DFT results

r2SCAN+U+rVV10 run on V6O5F19 (space group P1) finished: 45 component of the elastic stiffness tensor in Voigt notation = -0.7 GPa, 46 component of the elastic stiffness tensor in Voigt notation = 0.3 GPa, 56 component of the elastic stiffness tensor in Voigt notation = -0.2 GPa
PBEsol run on Zr3TaN4 (space group Pmm2) finished: lowest Γ-point phonon frequency excluding acoustic modes (imaginary reported as negative) = 144.6 1/cm, electron-phonon interaction constant lambda = 0.401, electronic mean free path ℓ at 300 K = 7.535 nm
r2SCAN+rVV10 run on fcc Ag(111)/cubic YN(100) finished: shortest interatomic distance across the interface = 2.47 angstrom, interface dipole = 1.68 eV
r2SCAN run on KTl4F5 (space group I4/m) finished: n-type DOS effective mass = 0.67 m0, NC (300 K) = 1.4e+19 per cm³, energy of the next conduction band above the lowest one = 1.21 eV, valence-band hole effective mass = 1.4 m0, hole DOS mass mdh = 6.5 m0, valence-band effective DOS at 300 K = 4.2e+20 per cm³
phonons alone in r2SCAN, at 300 K run on ScCoGa2Al11 (space group P4mm), spin-orbit: if heavy finished: resistivity due to phonon scattering at 300 K, calculated with the r2SCAN functional and any correction for spin-orbit interaction = 8.77 μΩ cm, electron MFP at 300 K (r²SCAN, incl. SOC correction if any) = 15.5 nm
r2SCAN with HSE06 band edges run on Rb2NaHoF6 (space group I4/m), Ba at the Rb position (Ba_Rb), under the most favorable growth conditions for the defect (remark: further charges may be stable) finished: midgap formation energy = -2.37 eV
r2SCAN+rVV10 run on TeSe2 (space group C2), at T = 300 K finished: lattice thermal conductivity κL of an individual 100 nm crystallite along the a axis = 0.83 W m-1 K-1, lattice contribution to the thermal conductivity along b within one grain of size 100 nm = 1.3 W m-1 K-1, single-grain lattice thermal conductivity κl (c axis, 100 nm grain) = 2.7 W m-1 K-1
r2SCAN run on Mg4AuSn (space group R-3m) finished: Au 5d orbital occupancy per atom = 9.8, centroid of the occupied Au 5d PDOS (EF = 0) = -5.08 eV, Sn 5s orbital occupancy per atom = 1.7, centroid of the occupied Sn 5s PDOS (EF = 0) = -7.48 eV, Sn 5p orbital occupancy per atom = 4.5, centroid of the occupied Sn 5p PDOS (EF = 0) = -2.13 eV
r2SCAN run on ScCoGe (space group Pnma) finished: maximum spin moment within an atomic sphere = 0.98 μ_B, energy of the lowest competing magnetic order relative to the lowest altermagnetic order = -18 meV per magnetic atom
Boltzmann equation in the hybrid HSE06 run on CdS (space group P63mc) finished: κph anisotropy ratio (max/min, 300 K, HSE06-BTE) = 1.19, lattice thermal conductivity along the least conductive direction at 300 K (BTE, HSE06) = 11.00 W m-1 K-1, average frequency-normalised phonon broadening at 300 K at the HSE06 level = 0.7 %, average lattice thermal conductivity at 300 K from the Boltzmann transport equation (HSE06) = 12.39 W m-1 K-1; vs lab value: CdS (hexagonal, P63mc): thermal conductivity 15.9 W/(m K) (single crystal, 298 K)
HSE06 with spin–orbit coupling run on Mg3PN (space group P4/mbm), conduction electrons finished: 300 K Seebeck coefficient when doped to 1e+18 carriers per cubic centimeter = -423 uV/K, 300 K Seebeck coefficient when doped to 1e+19 carriers per cubic centimeter = -233 uV/K, 300 K Seebeck coefficient when doped to 1e+20 carriers per cubic centimeter = -84 uV/K, 300 K Seebeck coefficient when doped to 1e+21 carriers per cubic centimeter = -31 uV/K
r2SCAN with spin–orbit coupling run on Li(NH3)I (space group Cmc21), holes finished: max. power factor/τ (T = 300 K) = 8.3 ×10¹⁰ W/(m K² s), max. power factor/τ (T = 600 K) = 18 ×10¹⁰ W/(m K² s), max. power factor/τ (T = 900 K) = 23 ×10¹⁰ W/(m K² s)
r2SCAN+U shifted to the HSE06 gap run on Ti4O7 (space group P1) finished: calculated offset of the absorption onset above the band gap = 0.03 eV, energy at which direct absorption first reaches 10 per micrometre = 1.36 eV, absorption coefficient at 589 nm from direct transitions = 25 per μm, maximum theoretical PV efficiency for a 0.5-micrometer-thick absorber (direct absorption only) = 32.0 %
HSE06 with spin–orbit coupling run on Ba4YSbO8 (space group Cmmm), conduction electrons finished: 300 K Seebeck coefficient when doped to 1e+18 carriers per cubic centimeter = -417 uV/K, 300 K Seebeck coefficient when doped to 1e+19 carriers per cubic centimeter = -225 uV/K, 300 K Seebeck coefficient when doped to 1e+20 carriers per cubic centimeter = -76 uV/K
r2SCAN run on AcAl(PO4)2 (space group C2/m) finished: energy separation between the two highest valence bands = 0.04 eV
r2SCAN run on Tl2CuF8 (space group C2/m) finished: n-type DOS effective mass = 0.43 m0, NC (300 K) = 7e+18 per cm³, spacing of the two lowest conduction bands in the spin channel of the CBM = 0.75 eV, valence-band hole effective mass = 4.0 m0, hole DOS mass mdh = 5.9 m0, valence-band effective DOS at 300 K = 3.6e+20 per cm³
r2SCAN run on Na2MgGeS4 (space group I-4) finished: mean atomic volume = 24 Å3/atom
r2SCAN with spin–orbit coupling run on Ag2CdSnTe3S (space group Cm), holes (remark: The undoped crystal's own electrons and holes change the coefficient by 10 μV/K or more up to 10¹⁸ per cm³ at 300 K, up to 10¹⁹ at 600 K and up to 10²⁰ at 900 K, and the second set's often at heavier doping and lower temperature too. Those values, of which some even have their sign reversed, hang on the gap, and on giving electrons and holes the same relaxation time. r2SCAN usually makes a gap too narrow. HSE06 gives these bands a gap of 0.57 eV) finished: max. power factor/τ (T = 300 K) = 12 ×10¹⁰ W/(m K² s), max. power factor/τ (T = 600 K) = 31 ×10¹⁰ W/(m K² s), max. power factor/τ (T = 900 K) = 48 ×10¹⁰ W/(m K² s)
r2SCAN+rVV10 run on amorphous Si69N16H15 (at.%, 2.211 g/cc) (remark: a learned potential made the glass) finished: cv (harmonic, 100 K) = 0.282 J/g·K, cv (harmonic, 150 K) = 0.454 J/g·K, cv (harmonic, 200 K) = 0.592 J/g·K, cv (harmonic, 250 K) = 0.697 J/g·K, cv (harmonic, 300 K) = 0.776 J/g·K, cv (harmonic, 400 K) = 0.882 J/g·K
r2SCAN run on Ba3Au4In4 (space group I-43m) finished: E_form = -0.6 eV per atom
rev-vdW-DF2 run on CuIrI6 (space group C2/m) finished: E_form = -0.4 eV per atom
r2SCAN run on FrRhF6 (space group R-3) finished: dNN(Rh–F) = 1.87 angstrom, dNN(Fr–F) = 3.17 angstrom
HSE06+D3(BJ) run on orthorhombic CuGeO3 (space group Pmma), nanosheet, 2-layer stack (remark: not the ground state) finished: maximum atom-resolved spin moment = 0.767 μ_B
r2SCAN run on Sr6V5ReO18 (space group P4/mmm) finished: E_form = -2.9 eV per atom
r2SCAN run on Sc4C3 (space group R-3m) finished: bulk modulus B = 105 GPa; vs lab value: Sc4C3 (I-43d): bulk modulus 157 GPa
r2SCAN run on HfZr3Bi2P2 (space group P3m1) finished: Hf 5d PDOS at EF (states/eV/Hf atom) = 0.41, Zr 4d PDOS at EF (states/eV/Zr atom) = 0.45, Bi 6s PDOS at EF (states/eV/Bi atom) = 0.007, Bi 6p PDOS at EF (states/eV/Bi atom) = 0.051, P 3p PDOS at EF (states/eV/P atom) = 0.021
r2SCAN+rVV10 run on C12H16N3O2 (space group C2/c) finished: valence-band effective DOS at 300 K = 8.7e+20 per cm³, VB1–VB2 splitting in the spin channel of the VBM = 0.00 eV, energy separation between the spin-up and spin-down valence-band maxima = 1.37 eV
r2SCAN+rVV10 run on Rb3K3Se4S2 (space group P-62m) finished: size of the K NMR quadrupolar coupling CQ = 0.163 MHz, max. NQR freq. (K) = 0.087 MHz, principal EFG component Vzz at the Se site = 62.0 ×10²¹ V/m², asymmetry parameter η of the Se EFG tensor = 0.00, principal EFG component Vzz at the S site = 28.5 ×10²¹ V/m², asymmetry parameter η of the S EFG tensor = 0.00
PBEsol run on LaRhNiP2 (space group Cmme), Al substituting for Ni, 1 in 6 finished: energy of substitution = 1.7 eV
r2SCAN+rVV10 with HSE06 band edges run on rock-salt NdS(100) deposited on cubic KNiF3(100) (remark: this method failed a lab check: a barrier's change between two metals on one substrate; 4f levels left out) finished: electron Schottky barrier = 1.54 eV, hole Schottky barrier = 4.71 eV
r2SCAN run on FePd2Pt (space group P4/mmm) finished: magnetization M = 1.1 μB per atom
r2SCAN run on ZnGeAs2 (space group R3m) finished: centroid of the occupied As 4s PDOS (EF = 0) = -11.27 eV, As 4p orbital occupancy per atom = 3.9, centroid of the occupied As 4p PDOS (EF = 0) = -3.32 eV